Simulation summary

crystal, symmetry, system, functional, remark, result, experiment
bixbyite In2O3, Ia-3, F on O's site, HSE06, -, net spin moment at charge +1 0 μB, -
C4Nb3Ta2, "C2/m, no. 12", -, r²SCAN, -, Vzz(Ta) -15.7 ×10²¹ V/m²; ηQ(Ta) 0.17; modulus of the tantalum nuclear quadrupole coupling e²Qq/h 1203 MHz; position of the highest-frequency peak in the tantalum NQR spectrum 257 MHz, -
Fm-3m KBr(100) covered by Pn-3m SiC2N4(100), -, -, r²SCAN+rVV10 with HSE06 band edges, -, valence band offset ΔEv (positive if lower in KBr) -0.149 eV; conduction band offset ΔEc (positive if lower in KBr) -0.102 eV, -
R-3c Fe2O3(0001)/P-3c1 Mg4Ta2O9(0001) stack, -, -, r²SCAN+rVV10, -, ideal work of separation 2.67 J/m²; closest atomic contact across the interface 2.12 Å; interfacial dipole 1.86 eV, -
Ba2GaHO14P4, "P-1, no. 2", -, r²SCAN, has imaginary modes, most negative phonon frequency -621 1/cm; ω_max 1456 1/cm; maximum ωLO(Γ) 1455 1/cm, -
cubic O3Y2, -, oxygen self-interstitial (O_{i}), r²SCAN with HSE06 band edges, -, transition level ε(+1/0) measured from the VBM 0.78 eV; donor ionization energy (+1/0) 4.87 eV; transition level ε(0/−2) measured from the VBM 1.93 eV; transition level ε(0/−2) measured down from the CBM 3.72 eV, -
AgSe3TlZr, "P2_1/m, no. 11", -, r²SCAN+rVV10, -, mean Bader basin volume V_Bader of Tl 29.4 Å^3; mean Bader basin volume V_Bader of Ag 18.8 Å^3; mean Bader basin volume V_Bader of Zr 13.5 Å^3; mean Bader basin volume V_Bader of Se 29.9 Å^3, -
MgAlCrO4, Imma, -, r²SCAN+U, -, root-mean-square displacement of Mg along one axis at 298 K 0.065 Å; root-mean-square displacement of Al along one axis at 298 K 0.059 Å; root-mean-square displacement of Cr along one axis at 298 K 0.054 Å; root-mean-square displacement of O along one axis at 298 K 0.064 Å, -
BaO5Ti2, "Pnma, no. 62", -, r²SCANh, -, calculated direct gap Eg^dir 4.46 eV; calculated band gap in the presence of spin-orbit coupling 4.26 eV; mass density 4.75 g/cm^3; energy relative to competing phases 0 meV atom⁻¹, "BaO5Ti2 (C2): optical gap 3.4 eV (roughly, at an unstated temperature, from the optical absorption edge, on a single crystal); BaO5Ti2 (monoclinic, C2): density 5.2 g/cm³ (single crystal)"
Fe2GaW, "Fm-3m, no. 225", -, r²SCAN, -, plasma energy 3.93 eV; square root of the mean-square Fermi velocity 4.40 ×10⁵ m/s; ρ0λ product 15.2 ×10⁻¹⁶ Ω m², -
4H-SnSe2, P63mc, "(0001) surface, ending in Se over Sn", r²SCAN+rVV10, -, mean E_surf 0.15 J/m²; cleavage energy 18.3 meV/Å²; mean direction-averaged surface stress (tensile positive) 0.1 N/m, -
Ni3PdAl4, P4/mmm, -, r²SCAN, -, single-crystal elastic constant C11 303 GPa; single-crystal elastic constant C12 68.0 GPa; single-crystal elastic constant C13 151 GPa; single-crystal elastic constant C33 222 GPa; single-crystal elastic constant C44 119 GPa; single-crystal elastic constant C66 38.4 GPa, -
La2PtSi3, "P6/mmm, no. 191", -, r²SCAN, "metallic, and in good metals electrons carry most of the heat", Pugh ratio (K/G) 1.54; longitudinal wave velocity 5.23 km s⁻¹; transverse elastic wave velocity vt 3.08 km s⁻¹; mean sound speed 3.42 km s⁻¹; characteristic Debye temperature Θ 363 K; minimum lattice thermal conductivity κ_min 0.81 W m-1 K-1, "LaPt0.5Si1.5 (alloy, hexagonal AlB2-type, P6/mmm): Debye temperature 353 K (calorimetric, specific heat)"
Sr2Ag4Zn3Al, P-4m2, -, r²SCAN, "metallic, and in good metals electrons carry most of the heat", Pugh ratio (K/G) 5.11; longitudinal wave velocity 3.45 km s⁻¹; transverse elastic wave velocity vt 1.36 km s⁻¹; mean sound speed 1.54 km s⁻¹; characteristic Debye temperature Θ 164 K; minimum lattice thermal conductivity κ_min 0.44 W m-1 K-1, -
CeRhNiSnSb, P4/nmm, -, PBEsol+SOC, "doubtful: the average over energy may be far from the value at the Fermi level itself, and can even change the other way", electronic density of states near the Fermi level (within about 0.2 eV) 2.254 states/eV per atom, -
Br2CsI4In2Y, "P1, no. 1", +1% [001] uniaxial strain, PET-OMat-S (machine-learned potential), -, "strain energy 0.079 meV atom⁻¹; uniaxial stress (+ tensile, − compressive) 0.057 GPa", -